DFT results

formula & symmetry & system & theory & remark & result & measured \\
\hline
clinopyroxene magnesium metagermanate & - & neutral magnesium vacancy (VMg), in the magnesium-rich limit, 4e position at fractional coordinates 0, 0.09, 0.25 & r2SCAN meta-GGA & - & net moment change 0.0 μB & - \\
Ti2Pt3Cu3 & R32 & - & r2SCAN meta-GGA & - & dNN(Pt–Cu) 2.47 angstrom; dNN(Ti–Pt) 2.63 angstrom & - \\
a-Si-Al-O-N (cation ratio Si:Al = 88:12, N/(N+O) = 0.37) & - & - & r2SCAN+rVV10 & a learned potential made the glass; this method failed its lab check; its conductivities tend to be low & thermal conductivity at 600 K from Allen-Feldman theory 1.37 W/(m·K) & - \\
AgCu2PSe4 & I-42m & silver self-interstitial (Ag_i) & r2SCAN with HSE06 band edges & further charges may be stable & (+/−) charge transition level above the VBM 1.22 eV; (+/−) charge transition level below the CBM 0.03 eV & - \\
AgBiP2S6 & P-1 & - & r2SCAN0 & - & calculated energy gap 2.93 eV & band gap = 1.7 eV (powder, 295 K, diffuse reflectance) \\
FeMoO4Cl & P4/nmm & - & r2SCAN+U & - & calculated hydrostatic deformation potential of the gap (dE_g/dlnV) 0.92 eV; calculated slope of the minimum direct gap vs. ln(V/V0) 0.89 eV; normalized volume derivative of the magnetic moment, (V/M)(dM/dV) 0.16 & - \\
Pb2SnS2Te & P-3m1 & (10-10) facet, 11.1 Å slab & HSE06 hybrid DFT & doubtful: the cell's symmetry or starting geometry may have kept it from a lower structure & calculated energy gap 1.26 eV & - \\
HfPt4 & I4/m & - & r2SCAN meta-GGA & - & atomic volume 16.1 Å3/atom & - \\
LaRhPdAl2 & P4/nmm & - & r2SCAN meta-GGA & - & imaginary dielectric function ε2 (interband only) at 0.5 eV 77; imaginary dielectric function ε2 (interband only) at 0.75 eV 54; imaginary dielectric function ε2 (interband only) at 1 eV 45; imaginary dielectric function ε2 (interband only) at 1.25 eV 31; imaginary dielectric function ε2 (interband only) at 1.5 eV 20; imaginary dielectric function ε2 (interband only) at 2 eV 17 & - \\
C14H14BrNO & P-1 & - & r2SCAN+rVV10 shifted to the HSE06 gap & - & refractive index extrapolated to infinite wavelength 1.96; high-frequency dielectric constant ε∞ 3.82; real part of the complex refractive index at 589 nm 2.11; long-wavelength refractive-index anisotropy 0.719; birefringence value (Δn) at λ = 589 nm 0.935; Abbe coefficient 6.1 & - \\
Sc3C2 & P-3m1 & - & r2SCAN meta-GGA & without LO-TO splitting & ω_max(Γ) 614 cm⁻¹ & - \\
ZnAuO2 & P-1 & - & r2SCAN meta-GGA & - & ΔHf -0.81 eV/atom & - \\
magnesium cyanamide & P63/mmc & phosphorus on the nitrogen site (PN) & HSE06 hybrid DFT & - & (+/0) charge transition level above the VBM 0.62 eV; (+/0) charge transition level below the CBM 4.35 eV & - \\
Ba3P4O13 & P-1 & - & r2SCAN meta-GGA & - & Ba phonon band center 97 cm⁻¹; P phonon band center 634 cm⁻¹; O phonon band center 499 cm⁻¹ & - \\
P42/mnm TaO2(100) on Pnma ScAlO3(100) & - & - & r2SCAN+rVV10 & this method failed a lab check: work of separation & ideal work of separation (W_sep) 2.06 J m⁻² & - \\
CrCoSi & Pnma & (210) facet & r2SCAN meta-GGA & - & surface energy γ 2.31 J m⁻² & - \\
Li2US4 & Imma & - & r2SCAN shifted to the HSE06 gap & - & calculated optical absorption onset relative to Eg 0.16 eV; threshold energy for direct absorption of 10 per micrometer 1.83 eV; ideal solar cell efficiency η (thickness L = 0.5 μm, direct absorption) 25.1 % & - \\
Mg3Pt2PdGa3 & P-62m & (10-10) facet, 18.1 Å slab & optPBE-vdW & - & calculated energy gap 0.00 eV & - \\
CsGaCdBr6 & P312 & - & r2SCAN meta-GGA & - & electron effective mass 0.77 m_e & - \\
Sr3LaMn2Ti2O12 & R-3m & - & r2SCAN+U shifted to the HSE06 gap & - & no(589 nm) 2.91; refractive index along the c axis at 589 nm 2.83 & - \\
Cd(HF)(AsF6)2 & P21/c & - & HSE06 hybrid DFT & - & calculated smallest direct gap 7.01 eV; calculated Eg^SOC 6.99 eV & - \\
MoCl3 & Pm-3m & at 1 GPa & DFT (PBEsol) & - & electronic DOS in a window of about ±0.2 eV centered on the Fermi energy 1.124 states/eV per atom; ⟨vF⟩ 4.079 10⁵ m/s & - \\
a-P0.8Hf0.2O1.75N0.44/GaN insulator-semiconductor interface & - & - & dielectric-dependent PBE0 & a learned potential made the glass & calculated band gap of the dielectric 7.769 eV & - \\
FrAgCu2Se2 & C2/m & biaxial ε∥ = +1%, (010) plane & DFT (PBEsol) & - & atomic volume 31.2 Å3/atom & - \\
4H-SiC(0001) with a Mg2La overlayer & - & - & r2SCAN meta-GGA & - & interfacial energy 1.13 J m⁻² & - \\
SrCoGe2O6 & C2/c & calculated at 600 K & r2SCAN+U & - & cubic-to-harmonic force ratio in percent at classical thermal displacements 22; percent 4-phonon contribution to τ⁻¹ of heat-carrying phonons 9; percentage of lattice thermal conductivity from wave-like tunnelling 22 & - \\
NbFeIr2 & P4/mmm & - & r2SCAN meta-GGA & metallic, and in good metals electrons carry most of the heat & Pugh's ductility index (B/G) 2.00; longitudinal speed of sound 5.38 km s⁻¹; vt 2.95 km s⁻¹; average speed of sound 3.29 km s⁻¹; θ_Debye 402 K; minimum lattice contribution to the thermal conductivity 1.1 W/(m·K) & - \\
NaAgH2S2 & Pm & - & r2SCAN meta-GGA & - & electron effective mass 0.31 m_e & - \\
Mg7Ni2In2 & Immm & - & r2SCAN meta-GGA & - & volume-normalized absorption cross section of a small nanosphere in water (400–700 nm) 10 μm²/μm³; volume-normalized absorption cross section of a small nanosphere in water (700–1350 nm) 5.0 μm²/μm³ & - \\
Au14ZnGa & Cmmm & - & r2SCAN meta-GGA & - & ΔHf -0.04 eV/atom & - \\
Cu2NiF6 & C2/m & - & r2SCAN+U & - & electron effective mass along b 2.2 m_e; effective electron mass at 21° to the [101] direction 2.2 m_e; effective electron mass at 10° to the [10−1] direction 19 m_e & - \\
InGaZnO4 & P2/m & Ga on Zn's site next to Ga on Zn's site, an ordered alloy & HSE06 hybrid DFT & - & binding energy Eb (Fermi level at the valence band maximum, isolated defects minus complex) -0.41 eV; binding energy Eb (Fermi level in the middle of the gap, isolated defects minus complex) -0.41 eV; binding energy Eb (Fermi level at the conduction band minimum, isolated defects minus complex) -0.41 eV; binding energy Eb (neutral defects, isolated defects minus complex) -0.41 eV & - \\